DFT results

| Formula | Symmetry | Method | Result | lab value |
|---|---|---|---|---|
| rock-salt calcium monosulfide | - | PBEsol, at 300 K with vibrations | finite-temperature volume V at room temperature (DFT-PBEsol, vibrations included) 22.67 Å³ per atom | volume = 23.03 Å³/atom (diffraction) |
| calcium metavanadate | C2/m | r2SCAN, of the electrons alone, at long wavelengths | optical birefringence 0.240; index of refraction 1.981 | - |